DFT results

## LiCeMg in P63/mmc
DFT (PBE) results
highest magnetic moment on any atom: 1.13 μ_B
J_s: 0.00 T
magnitude of the spin polarization at the Fermi level: 0.0 %
energetic preference for ferromagnetism over the lowest-lying alternative ordering: -14 meV per magnetic atom

## NaMn2AsO in P4mm
DFT (r2SCAN) results
highest magnetic moment on any atom: 3.70 μ_B
J_s: 0.00 T
magnitude of the spin polarization at the Fermi level: 0.0 %
energetic preference for ferromagnetism over the lowest-lying alternative ordering: -403.4 meV per magnetic atom

## ZnNi2Co2O5 in Immm
r2SCAN+U results
highest magnetic moment on any atom: 2.59 μ_B
J_s: 0.00 T
energetic preference for ferromagnetism over the lowest-lying alternative ordering: -76 meV per magnetic atom

## Sr2Fe2O5 in P4/mmm
DFT (r2SCAN) results
highest magnetic moment on any atom: 3.53 μ_B
J_s: 0.00 T
energetic preference for ferromagnetism over the lowest-lying alternative ordering: -363.4 meV per magnetic atom
lab value: Sr2Fe2O5 (Pnma): ordered moment = 4.5 μB (for Fe, 77 K)

## CuMg4Ni2O8 in P-1
DFT (r2SCAN) results
highest magnetic moment on any atom: 1.65 μ_B
J_s: 0.00 T
energetic preference for ferromagnetism over the lowest-lying alternative ordering: -4.7 meV per magnetic atom

## MnTaO2F4 in P1
r2SCAN+U results
highest magnetic moment on any atom: 3.26 μ_B
J_s: 0.00 T
energetic preference for ferromagnetism over the lowest-lying alternative ordering: -1.6 meV per magnetic atom

## CrZnSbTe in R3m
DFT (r2SCAN) results
remark: the magnetic order is undecided
highest magnetic moment on any atom: 3.29 μ_B
J_s: 0.35 T
magnitude of the spin polarization at the Fermi level: 35 %
energetic preference for ferromagnetism over the lowest-lying alternative ordering: 1.2 meV per magnetic atom

## MnO2 (manganese(IV) oxide) in P42/m
r2SCAN+U results
highest magnetic moment on any atom: 2.70 μ_B
J_s: 0.00 T
energetic preference for ferromagnetism over the lowest-lying alternative ordering: -13 meV per magnetic atom
lab value: MnO2 (rutile, P42/mnm): ordered moment = 2.34 μB (for Mn, neutron scattering)

## Eu2Y3P4 in R-3m
DFT (r2SCAN) results
remark: the magnetic order is undecided
highest magnetic moment on any atom: 6.79 μ_B
J_s: 0.73 T
magnitude of the spin polarization at the Fermi level: 82 %
energetic preference for ferromagnetism over the lowest-lying alternative ordering: 0.0 meV per magnetic atom

## GdAu2In7 in I4/mmm
DFT (r2SCAN) results
highest magnetic moment on any atom: 7.12 μ_B
J_s: 0.34 T
magnitude of the spin polarization at the Fermi level: 2 %
energetic preference for ferromagnetism over the lowest-lying alternative ordering: -12 meV per magnetic atom

## NaNi2BeAs in P4/nmm
r2SCAN+rVV10 results
remark: the magnetic order is undecided
highest magnetic moment on any atom: 0.29 μ_B
J_s: 0.00 T
magnitude of the spin polarization at the Fermi level: 0.0 %
energetic preference for ferromagnetism over the lowest-lying alternative ordering: -2 meV per magnetic atom

## Na2Ni3O6(O2) in P-1
r2SCAN+U results
highest magnetic moment on any atom: 1.38 μ_B
J_s: 0.07 T
magnitude of the spin polarization at the Fermi level: 100 %
energetic preference for ferromagnetism over the lowest-lying alternative ordering: -8 meV per magnetic atom

## MnOF in P41212
r2SCAN+U results
highest magnetic moment on any atom: 3.41 μ_B
J_s: 1.44 T
energetic preference for ferromagnetism over the lowest-lying alternative ordering: 11 meV per magnetic atom

## Fe4O5 in P1
r2SCAN+U results
highest magnetic moment on any atom: 3.76 μ_B
J_s: 0.00 T
magnitude of the spin polarization at the Fermi level: 67 %
energetic preference for ferromagnetism over the lowest-lying alternative ordering: -93 meV per magnetic atom

## GdY2Zn3 in P-3m1
DFT (r2SCAN) results
highest magnetic moment on any atom: 7.30 μ_B
J_s: 0.70 T
magnitude of the spin polarization at the Fermi level: 3 %
energetic preference for ferromagnetism over the lowest-lying alternative ordering: 9 meV per magnetic atom

## CrVO4-type titanium(III) orthophosphate
DFT (r2SCAN) results
highest magnetic moment on any atom: 0.66 μ_B
J_s: 0.00 T
energetic preference for ferromagnetism over the lowest-lying alternative ordering: -38 meV per magnetic atom

## RbTiH4 in P4/mmm
DFT (r2SCAN) results
highest magnetic moment on any atom: 0.60 μ_B
J_s: 0.00 T
energetic preference for ferromagnetism over the lowest-lying alternative ordering: -48 meV per magnetic atom

## RuO2 in P42/mnm
r2SCAN+rVV10 results
highest magnetic moment on any atom: 0.73 μ_B
J_s: 0.00 T
magnitude of the spin polarization at the Fermi level: 0.0 %
energetic preference for ferromagnetism over the lowest-lying alternative ordering: -26 meV per magnetic atom

## K4Co3F12 in C2/m
r2SCAN+U results
remark: the magnetic order is undecided
highest magnetic moment on any atom: 3.07 μ_B
J_s: 0.22 T
energetic preference for ferromagnetism over the lowest-lying alternative ordering: -59 meV per magnetic atom

## NbVBC in Cmcm
DFT (r2SCAN) results
highest magnetic moment on any atom: 0.26 μ_B
J_s: 0.10 T
magnitude of the spin polarization at the Fermi level: 2 %
energetic preference for ferromagnetism over the lowest-lying alternative ordering: 3 meV per magnetic atom

## FeGaS3 in P63mc
DFT (r2SCAN) results
highest magnetic moment on any atom: 3.33 μ_B
J_s: 0.00 T
energetic preference for ferromagnetism over the lowest-lying alternative ordering: -525.1 meV per magnetic atom

## Mn3RhO6 in P1
r2SCAN+U results
highest magnetic moment on any atom: 3.54 μ_B
J_s: 1.34 T
magnitude of the spin polarization at the Fermi level: 100 %
energetic preference for ferromagnetism over the lowest-lying alternative ordering: 24.2 meV per magnetic atom

## GdPdIn in P-62m
DFT (r2SCAN) results
highest magnetic moment on any atom: 7.15 μ_B
J_s: 1.31 T
magnitude of the spin polarization at the Fermi level: 11 %
energetic preference for ferromagnetism over the lowest-lying alternative ordering: 7 meV per magnetic atom

## Ca2CrRuO6 in R-3
r2SCAN+U results
highest magnetic moment on any atom: 2.25 μ_B
J_s: 0.00 T
energetic preference for ferromagnetism over the lowest-lying alternative ordering: -185 meV per magnetic atom

## NaMnO2 (sodium manganese(III) oxide) in Cmmm
DFT (r2SCAN) results
highest magnetic moment on any atom: 3.23 μ_B
J_s: 0.00 T
energetic preference for ferromagnetism over the lowest-lying alternative ordering: -88 meV per magnetic atom
lab value: NaMnO2 (C2/m): ordered moment = 2.92 μB (for Mn)

## Y3Co2B2N3 in I4/mmm
DFT (r2SCAN) results
highest magnetic moment on any atom: 0.12 μ_B
J_s: 0.02 T
magnitude of the spin polarization at the Fermi level: 26 %
energetic preference for ferromagnetism over the lowest-lying alternative ordering: 1 meV per magnetic atom

## Ag2CrReO6 in R-3
r2SCAN+U results
highest magnetic moment on any atom: 2.31 μ_B
J_s: 0.00 T
energetic preference for ferromagnetism over the lowest-lying alternative ordering: -50 meV per magnetic atom

## BaFeO3 in R3m
DFT (r2SCAN) results
highest magnetic moment on any atom: 3.61 μ_B
J_s: 0.27 T
energetic preference for ferromagnetism over the lowest-lying alternative ordering: -116 meV per magnetic atom
lab value: BaFeO3 (cubic perovskite, Pm-3m): saturation moment per atom = 0.7 μB (powder, in a saturating field, magnetisation)

## K5Ti3O8 in P-1
r2SCAN+rVV10 results
highest magnetic moment on any atom: 0.41 μ_B
J_s: 0.00 T
energetic preference for ferromagnetism over the lowest-lying alternative ordering: -6 meV per magnetic atom

## Cr3O5 in P-1
r2SCAN+U results
remark: the magnetic order is undecided
highest magnetic moment on any atom: 2.27 μ_B
J_s: 0.00 T
magnitude of the spin polarization at the Fermi level: 0.0 %
energetic preference for ferromagnetism over the lowest-lying alternative ordering: -3 meV per magnetic atom

## YFe4P2 in P42/mnm
DFT (r2SCAN) results
highest magnetic moment on any atom: 2.70 μ_B
J_s: 1.24 T
magnitude of the spin polarization at the Fermi level: 67 %
energetic preference for ferromagnetism over the lowest-lying alternative ordering: 45 meV per magnetic atom

## NaCuO2 (sodium cuprate(III)) in P4/mmm
DFT (PBE) results
highest magnetic moment on any atom: 0.26 μ_B
J_s: 0.18 T
magnitude of the spin polarization at the Fermi level: 71 %
energetic preference for ferromagnetism over the lowest-lying alternative ordering: 7.7 meV per magnetic atom